DFT results

r2SCAN meta-GGA gives ZrNi2Ga on O-terminated diamond(111) an interface energy of -5.26 J/m².
r2SCAN shifted to the HSE06 gap gives Bi2O2(SeO4) [Ccce] a refractive index at long wavelengths of 2.21, an electronic permittivity of 4.88, a refractive index at 589 nm of 2.28, a birefringence at long wavelengths of 0.034, a birefringence at 589 nm of 0.041 and a Abbe number of 24.
r2SCAN shifted to the HSE06 gap predicts that Mn2GeS4 [Pnma] has a calculated onset above band gap of 0.48 eV, an onset of direct absorption at 10 per μm of 3.31 eV, a direct absorption at 589 nm of 0.00 per μm and an efficiency of an ideal solar cell 0.5 μm thick by direct absorption of 8.6 %.
Experiment gives the interface of GaN with Ga2O3 a valence band offset of 1 eV (GaN's edge is the higher, electron-beam evaporated Ga2O3, XPS) and a conduction band offset of 0.1 eV (Ga2O3's edge is the higher, polycrystalline Ga2O3, by oxidation, XPS Kraut method). r2SCAN+rVV10 with HSE06 band edges predicts that the hexagonal GaN(10-10)/rhombohedral Ga2O3(01-12) heterojunction, coincidence cell 3 has a valence offset (film less substrate) of 1.63 eV and a conduction offset (film less substrate) of 0.200 eV.
r2SCAN meta-GGA gives IrZnAs [C2/m] a bulk modulus of 147 GPa.
r2SCAN meta-GGA gives Zr2TiNi4Sb4 [I-42m] a gap slope with pressure of -1.1 meV/GPa, a calculated gap slope with log volume of 0.13 eV, a calculated least direct gap slope with log volume of -1.03 eV and a hydrostatic bulk modulus of 119 GPa.
r2SCAN meta-GGA predicts that wurtzite LaN [P6_3mc] has a static dielectric constant of 17.4.
r2SCAN+rVV10 shifted to the HSE06 gap gives NaTmBr4 [P2/m] a refractive index at 589 nm (at 32° from a) of 1.82, a refractive index at 589 nm (along b) of 1.86 and a refractive index at 589 nm (at 31° from c) of 1.88.
r2SCAN with HSE06 band edges gives TiGe2 on AlSb(001) (remark: this method failed a lab check: a barrier's change between two contacts on one III–V crystal; this method failed a lab check: a barrier's change between two nitrides or other such compounds on Si or Ge) an electron barrier of 0.80 eV and a hole barrier of 0.77 eV.
r2SCAN meta-GGA predicts that BaMg5Al2 [Immm] has a field gradient Vzz (Ba) of 6.59 ×10²¹ V/m², a field gradient's asymmetry (Ba) of 0.16, a quadrupole coupling size (Ba) of 37.6 MHz, a highest NQR line (Ba) of 18.9 MHz, a field gradient Vzz (Al) of 0.08 ×10²¹ V/m² and a field gradient's asymmetry (Al) of 0.53.
r2SCAN+U shifted to the HSE06 gap gives KFe2O4(O2) [P-1] a refractive index at 589 nm (at 15° from a) of 3.20, a refractive index at 589 nm (at 46° from c) of 3.45 and a refractive index at 589 nm (at 44° from b) of 4.50.
a hybrid's calculation of manganese's light (HSE06 ΔSCF on r2SCAN+U's structure, scaled to measurement) gives Ca4ZrTi3Si4O20 [P-1] an energy of Mn²⁺'s emission of 1.937 eV.